DFT results

Ni3PtZn4 (space group P4/mmm, tetragonal) / r²SCAN, harmonic / r2SCAN vibrational entropy at 298 K 260.8 J/(mol K)
LaIrGe (space group I4_1md, tetragonal) / r²SCAN, harmonic / r2SCAN vibrational entropy at 298 K 126.9 J/(mol K) / r2SCAN maximum zone-center phonon frequency without the nonanalytic correction 245 1/cm / largest-magnitude imaginary frequency in the r2SCAN phonon spectrum (shown as negative, 0 if none) 0 1/cm / lowest optical phonon frequency ω_opt(Γ) in r2SCAN (< 0 if imaginary) 32 1/cm / average phonon frequency (r2SCAN) 121 1/cm / phonon zero-point energy computed with the r2SCAN functional 22.6 meV/atom
AcAlO3 (space group Pm-3m) / r²SCAN, harmonic / r2SCAN vibrational entropy at 298 K 94.0 J/(mol K) / r2SCAN maximum zone-center phonon frequency without the nonanalytic correction 591 1/cm / largest-magnitude imaginary frequency in the r2SCAN phonon spectrum (shown as negative, 0 if none) 0 1/cm / lowest zone-center optical phonon frequency (r2SCAN, negative if imaginary) 179.3 1/cm / average phonon frequency (r2SCAN) 359 1/cm / phonon zero-point energy computed with the r2SCAN functional 66.7 meV/atom
YNi4Zn8 (space group I4/mmm, tetragonal) / r²SCAN, harmonic / r2SCAN vibrational entropy at 298 K 445 J/(mol K) / r2SCAN maximum zone-center phonon frequency without the nonanalytic correction 291 1/cm / largest-magnitude imaginary frequency in the r2SCAN phonon spectrum (shown as negative, 0 if none) 0 1/cm / lowest optical phonon frequency ω_opt(Γ) in r2SCAN (< 0 if imaginary) 80 1/cm / average phonon frequency (r2SCAN) 158 1/cm / phonon zero-point energy computed with the r2SCAN functional 29.4 meV/atom
Al2TiO5 (space group Pnma) / r²SCAN, harmonic / r2SCAN vibrational entropy at 298 K 105.6 J/(mol K) / r2SCAN maximum zone-center phonon frequency without the nonanalytic correction 977 1/cm / largest-magnitude imaginary frequency in the r2SCAN phonon spectrum (shown as negative, 0 if none) 0 1/cm / lowest optical phonon frequency ω_opt(Γ) in r2SCAN (< 0 if imaginary) 115 1/cm / average phonon frequency (r2SCAN) 453 1/cm / phonon zero-point energy computed with the r2SCAN functional 84.3 meV/atom; vs measured: Al2TiO5 (Cmcm): standard entropy 109.7 J/(mol K) (298 K)
HfTaWB2 (space group Amm2, orthorhombic) / r²SCAN, harmonic / r2SCAN vibrational entropy at 298 K 112.0 J/(mol K) / r2SCAN maximum zone-center phonon frequency without the nonanalytic correction 643 1/cm / largest-magnitude imaginary frequency in the r2SCAN phonon spectrum (shown as negative, 0 if none) 0 1/cm / lowest optical phonon frequency ω_opt(Γ) in r2SCAN (< 0 if imaginary) 128 1/cm / average phonon frequency (r2SCAN) 321 1/cm / phonon zero-point energy computed with the r2SCAN functional 59.8 meV/atom
ZnInGaTe4 (space group I-4, tetragonal) / r²SCAN, harmonic / r2SCAN vibrational entropy at 298 K 302.4 J/(mol K) / r2SCAN maximum zone-center phonon frequency without the nonanalytic correction 208 1/cm / largest-magnitude imaginary frequency in the r2SCAN phonon spectrum (shown as negative, 0 if none) 0 1/cm / lowest optical phonon frequency ω_opt(Γ) in r2SCAN (< 0 if imaginary) 56 1/cm / average phonon frequency (r2SCAN) 118 1/cm / phonon zero-point energy computed with the r2SCAN functional 21.9 meV/atom
CaTi5O11 (space group Pnma, orthorhombic) / r²SCAN, harmonic / r2SCAN vibrational entropy at 298 K 294 J/(mol K) / r2SCAN maximum zone-center phonon frequency without the nonanalytic correction 917 1/cm / largest-magnitude imaginary frequency in the r2SCAN phonon spectrum (shown as negative, 0 if none) 0 1/cm / lowest optical phonon frequency ω_opt(Γ) in r2SCAN (< 0 if imaginary) 66 1/cm / average phonon frequency (r2SCAN) 383 1/cm / phonon zero-point energy computed with the r2SCAN functional 71.2 meV/atom
SrMg4Ge2 (space group P4_2/mnm, tetragonal) / r²SCAN, harmonic / r2SCAN vibrational entropy at 298 K 233.1 J/(mol K) / r2SCAN maximum zone-center phonon frequency without the nonanalytic correction 294 1/cm / largest-magnitude imaginary frequency in the r2SCAN phonon spectrum (shown as negative, 0 if none) 0 1/cm / lowest optical phonon frequency ω_opt(Γ) in r2SCAN (< 0 if imaginary) 83 1/cm / average phonon frequency (r2SCAN) 167 1/cm / phonon zero-point energy computed with the r2SCAN functional 31.0 meV/atom
RbSn3 (space group P6_3/mmc, hexagonal) / r²SCAN, harmonic / r2SCAN vibrational entropy at 298 K 216.4 J/(mol K) / r2SCAN maximum zone-center phonon frequency without the nonanalytic correction 156 1/cm / largest-magnitude imaginary frequency in the r2SCAN phonon spectrum (shown as negative, 0 if none) 0 1/cm / lowest optical phonon frequency ω_opt(Γ) in r2SCAN (< 0 if imaginary) 16 1/cm / average phonon frequency (r2SCAN) 74 1/cm / phonon zero-point energy computed with the r2SCAN functional 13.7 meV/atom
Ga2Te3 (space group Cc, monoclinic) / r²SCAN, harmonic / r2SCAN vibrational entropy at 298 K 212.5 J/(mol K) / r2SCAN maximum zone-center phonon frequency without the nonanalytic correction 233 1/cm / largest-magnitude imaginary frequency in the r2SCAN phonon spectrum (shown as negative, 0 if none) 0 1/cm / lowest optical phonon frequency ω_opt(Γ) in r2SCAN (< 0 if imaginary) 41 1/cm / average phonon frequency (r2SCAN) 125 1/cm / phonon zero-point energy computed with the r2SCAN functional 23.2 meV/atom; vs measured: Ga2Te3 (cubic, F-43m): standard entropy 213.4 J/(mol K) (298 K)
cubic perovskite RbPaO3 / r²SCAN, harmonic / r2SCAN vibrational entropy at 298 K 141.0 J/(mol K) / r2SCAN maximum zone-center phonon frequency without the nonanalytic correction 401 1/cm / largest-magnitude imaginary frequency in the r2SCAN phonon spectrum (shown as negative, 0 if none) 0 1/cm / lowest zone-center optical phonon frequency (r2SCAN, negative if imaginary) 107 1/cm / average phonon frequency (r2SCAN) 238 1/cm / phonon zero-point energy computed with the r2SCAN functional 44.2 meV/atom
Tl3MnO4 (space group P6_3, hexagonal) / harmonic phonons (r²SCAN, with PBEsol+U's Born charges) / r2SCAN vibrational entropy at 298 K 296.0 J/(mol K) / r²SCAN-calculated harmonic lattice heat capacity Cv at 298 K 168.0 J/(mol K) / r2SCAN maximum zone-center phonon frequency without the nonanalytic correction 794 1/cm / largest-magnitude imaginary frequency in the r2SCAN phonon spectrum (shown as negative, 0 if none) 0 1/cm / lowest optical phonon frequency ω_opt(Γ) in r2SCAN (< 0 if imaginary) 33 1/cm / average phonon frequency (r2SCAN) 248 1/cm
Ni3Sn4 (space group C2/m, monoclinic) / r²SCAN, harmonic / r2SCAN vibrational entropy at 298 K 255.5 J/(mol K) / r2SCAN maximum zone-center phonon frequency without the nonanalytic correction 242 1/cm / largest-magnitude imaginary frequency in the r2SCAN phonon spectrum (shown as negative, 0 if none) 0 1/cm / lowest optical phonon frequency ω_opt(Γ) in r2SCAN (< 0 if imaginary) 97 1/cm / average phonon frequency (r2SCAN) 143 1/cm / phonon zero-point energy computed with the r2SCAN functional 26.6 meV/atom; vs measured: standard entropy 257.9 J/(mol K) (δ, 298 K)
MnB4 (space group Pnnm, orthorhombic) / r²SCAN, harmonic / r2SCAN vibrational entropy at 298 K 41.5 J/(mol K) / r2SCAN maximum zone-center phonon frequency without the nonanalytic correction 971 1/cm / largest-magnitude imaginary frequency in the r2SCAN phonon spectrum (shown as negative, 0 if none) 0 1/cm / lowest optical phonon frequency ω_opt(Γ) in r2SCAN (< 0 if imaginary) 278 1/cm / average phonon frequency (r2SCAN) 579 1/cm / phonon zero-point energy computed with the r2SCAN functional 107.7 meV/atom
Y2Ni3Si5 (space group Ibam, orthorhombic) / r²SCAN, harmonic / r2SCAN vibrational entropy at 298 K 246 J/(mol K) / r2SCAN maximum zone-center phonon frequency without the nonanalytic correction 415 1/cm / largest-magnitude imaginary frequency in the r2SCAN phonon spectrum (shown as negative, 0 if none) 0 1/cm / lowest optical phonon frequency ω_opt(Γ) in r2SCAN (< 0 if imaginary) 108 1/cm / average phonon frequency (r2SCAN) 245 1/cm / phonon zero-point energy computed with the r2SCAN functional 45.6 meV/atom
Cu3Sn (space group P6_3/mmc, hexagonal) / r²SCAN, harmonic / r2SCAN vibrational entropy at 298 K 153.6 J/(mol K) / r2SCAN maximum zone-center phonon frequency without the nonanalytic correction 221 1/cm / largest-magnitude imaginary frequency in the r2SCAN phonon spectrum (shown as negative, 0 if none) 0 1/cm / lowest optical phonon frequency ω_opt(Γ) in r2SCAN (< 0 if imaginary) 87 1/cm / average phonon frequency (r2SCAN) 133 1/cm / phonon zero-point energy computed with the r2SCAN functional 24.6 meV/atom
Ga2TeSe2 (space group I4_1md, tetragonal) / r²SCAN, harmonic / r2SCAN vibrational entropy at 298 K 194.0 J/(mol K) / r2SCAN maximum zone-center phonon frequency without the nonanalytic correction 285 1/cm / largest-magnitude imaginary frequency in the r2SCAN phonon spectrum (shown as negative, 0 if none) 0 1/cm / lowest optical phonon frequency ω_opt(Γ) in r2SCAN (< 0 if imaginary) 45 1/cm / average phonon frequency (r2SCAN) 148 1/cm / phonon zero-point energy computed with the r2SCAN functional 27.6 meV/atom
Pr2MgNiO6 (space group P31c, trigonal) / r²SCAN, harmonic / r2SCAN vibrational entropy at 298 K 194 J/(mol K) / r2SCAN maximum zone-center phonon frequency without the nonanalytic correction 740 1/cm / largest-magnitude imaginary frequency in the r2SCAN phonon spectrum (shown as negative, 0 if none) 0 1/cm / lowest optical phonon frequency ω_opt(Γ) in r2SCAN (< 0 if imaginary) 69 1/cm / average phonon frequency (r2SCAN) 358 1/cm / phonon zero-point energy computed with the r2SCAN functional 66.5 meV/atom
CaNi2O4 (space group P2_1/m, monoclinic) / harmonic phonons (r²SCAN, with PBEsol+U's Born charges) / r2SCAN vibrational entropy at 298 K 113.4 J/(mol K) / r²SCAN-calculated harmonic lattice heat capacity Cv at 298 K 131.6 J/(mol K) / r2SCAN maximum zone-center phonon frequency without the nonanalytic correction 601 1/cm / largest-magnitude imaginary frequency in the r2SCAN phonon spectrum (shown as negative, 0 if none) 0 1/cm / lowest optical phonon frequency ω_opt(Γ) in r2SCAN (< 0 if imaginary) 163 1/cm / average phonon frequency (r2SCAN) 375 1/cm
fcc Au / r²SCAN, harmonic / r2SCAN vibrational entropy at 298 K 50.6 J/(mol K) / largest-magnitude imaginary frequency in the r2SCAN phonon spectrum (shown as negative, 0 if none) 0 1/cm / average phonon frequency (r2SCAN) 82 1/cm / phonon zero-point energy computed with the r2SCAN functional 15.2 meV/atom / r²SCAN maximum phonon frequency ω_max 142 1/cm / min. cell-doubling phonon freq. (r2SCAN, imaginary as negative) 54 1/cm; vs measured: standard entropy 11.4 cal/(mol K) (298 K, third-law calorimetry)
SrO2 (space group I4/mmm, tetragonal) / r²SCAN, harmonic / r2SCAN vibrational entropy at 298 K 86.4 J/(mol K) / r2SCAN maximum zone-center phonon frequency without the nonanalytic correction 928 1/cm / largest-magnitude imaginary frequency in the r2SCAN phonon spectrum (shown as negative, 0 if none) 0 1/cm / lowest optical phonon frequency ω_opt(Γ) in r2SCAN (< 0 if imaginary) 114 1/cm / average phonon frequency (r2SCAN) 261 1/cm / phonon zero-point energy computed with the r2SCAN functional 48.6 meV/atom; vs measured: standard entropy 13 cal/(mol K) (single crystal, 298 K), highest zone-centre phonon 865 cm⁻¹ (powder, Raman)
Na3HgF7 (space group Cm, monoclinic) / r²SCAN, harmonic / r2SCAN vibrational entropy at 298 K 324 J/(mol K) / r2SCAN maximum zone-center phonon frequency without the nonanalytic correction 435 1/cm / lowest optical phonon frequency ω_opt(Γ) in r2SCAN (< 0 if imaginary) 72 1/cm / average phonon frequency (r2SCAN) 213 1/cm / phonon zero-point energy computed with the r2SCAN functional 39.5 meV/atom / r²SCAN maximum phonon frequency ω_max 461 1/cm
Co5Be3GeSi (space group R3m, rhombohedral) / r²SCAN, harmonic / r2SCAN vibrational entropy at 298 K 189 J/(mol K) / r2SCAN maximum zone-center phonon frequency without the nonanalytic correction 511 1/cm / largest-magnitude imaginary frequency in the r2SCAN phonon spectrum (shown as negative, 0 if none) 0 1/cm / lowest optical phonon frequency ω_opt(Γ) in r2SCAN (< 0 if imaginary) 83 1/cm / average phonon frequency (r2SCAN) 317 1/cm / phonon zero-point energy computed with the r2SCAN functional 59.0 meV/atom
Ti3CrAl2 (space group Cmmm) / r²SCAN, harmonic / r2SCAN vibrational entropy at 298 K 145.2 J/(mol K) / r2SCAN maximum zone-center phonon frequency without the nonanalytic correction 403 1/cm / largest-magnitude imaginary frequency in the r2SCAN phonon spectrum (shown as negative, 0 if none) 0 1/cm / lowest optical phonon frequency ω_opt(Γ) in r2SCAN (< 0 if imaginary) 94 1/cm / average phonon frequency (r2SCAN) 245 1/cm / phonon zero-point energy computed with the r2SCAN functional 45.5 meV/atom
TbNiZn11 (space group C2/m, monoclinic) / r²SCAN, harmonic / r2SCAN vibrational entropy at 298 K 485 J/(mol K) / r2SCAN maximum zone-center phonon frequency without the nonanalytic correction 277 1/cm / largest-magnitude imaginary frequency in the r2SCAN phonon spectrum (shown as negative, 0 if none) 0 1/cm / lowest optical phonon frequency ω_opt(Γ) in r2SCAN (< 0 if imaginary) 78 1/cm / average phonon frequency (r2SCAN) 139 1/cm / phonon zero-point energy computed with the r2SCAN functional 25.9 meV/atom
Pt2AuPb4 (space group R-3m, rhombohedral) / r²SCAN, harmonic / r2SCAN vibrational entropy at 298 K 361.9 J/(mol K) / r2SCAN maximum zone-center phonon frequency without the nonanalytic correction 136 1/cm / largest-magnitude imaginary frequency in the r2SCAN phonon spectrum (shown as negative, 0 if none) 0 1/cm / lowest optical phonon frequency ω_opt(Γ) in r2SCAN (< 0 if imaginary) 38 1/cm / average phonon frequency (r2SCAN) 78 1/cm / phonon zero-point energy computed with the r2SCAN functional 14.6 meV/atom
LaIr2Ge2 (space group P4/nmm, tetragonal) / r²SCAN, harmonic / r2SCAN vibrational entropy at 298 K 187.5 J/(mol K) / r2SCAN maximum zone-center phonon frequency without the nonanalytic correction 262 1/cm / largest-magnitude imaginary frequency in the r2SCAN phonon spectrum (shown as negative, 0 if none) 0 1/cm / lowest optical phonon frequency ω_opt(Γ) in r2SCAN (< 0 if imaginary) 61 1/cm / average phonon frequency (r2SCAN) 143 1/cm / phonon zero-point energy computed with the r2SCAN functional 26.5 meV/atom
MnNi2 (space group I4_1/amd, tetragonal) / r²SCAN, harmonic / r2SCAN vibrational entropy at 298 K 81.9 J/(mol K) / r2SCAN maximum zone-center phonon frequency without the nonanalytic correction 301 1/cm / largest-magnitude imaginary frequency in the r2SCAN phonon spectrum (shown as negative, 0 if none) 0 1/cm / lowest optical phonon frequency ω_opt(Γ) in r2SCAN (< 0 if imaginary) 100 1/cm / average phonon frequency (r2SCAN) 206 1/cm / phonon zero-point energy computed with the r2SCAN functional 38.3 meV/atom
Lu2Ta3N4 (space group I4/mmm, tetragonal) / r²SCAN, harmonic / r2SCAN vibrational entropy at 298 K 223.2 J/(mol K) / r2SCAN maximum zone-center phonon frequency without the nonanalytic correction 661 1/cm / largest-magnitude imaginary frequency in the r2SCAN phonon spectrum (shown as negative, 0 if none) 0 1/cm / lowest optical phonon frequency ω_opt(Γ) in r2SCAN (< 0 if imaginary) 65 1/cm / average phonon frequency (r2SCAN) 300 1/cm / phonon zero-point energy computed with the r2SCAN functional 55.9 meV/atom
Ni2ZnSi2 (space group P-3m1, trigonal) / r²SCAN, harmonic / r2SCAN vibrational entropy at 298 K 129.5 J/(mol K) / r2SCAN maximum zone-center phonon frequency without the nonanalytic correction 431 1/cm / largest-magnitude imaginary frequency in the r2SCAN phonon spectrum (shown as negative, 0 if none) 0 1/cm / lowest optical phonon frequency ω_opt(Γ) in r2SCAN (< 0 if imaginary) 134 1/cm / average phonon frequency (r2SCAN) 232 1/cm / phonon zero-point energy computed with the r2SCAN functional 43.1 meV/atom
C54 TiSi2 (space group Fddd) / r²SCAN, harmonic / r2SCAN vibrational entropy at 298 K 61.2 J/(mol K) / r2SCAN maximum zone-center phonon frequency without the nonanalytic correction 442 1/cm / largest-magnitude imaginary frequency in the r2SCAN phonon spectrum (shown as negative, 0 if none) 0 1/cm / lowest optical phonon frequency ω_opt(Γ) in r2SCAN (< 0 if imaginary) 197 1/cm / average phonon frequency (r2SCAN) 281 1/cm / phonon zero-point energy computed with the r2SCAN functional 52.2 meV/atom; vs measured: standard entropy 61.1 J/(mol K) (298.15 K)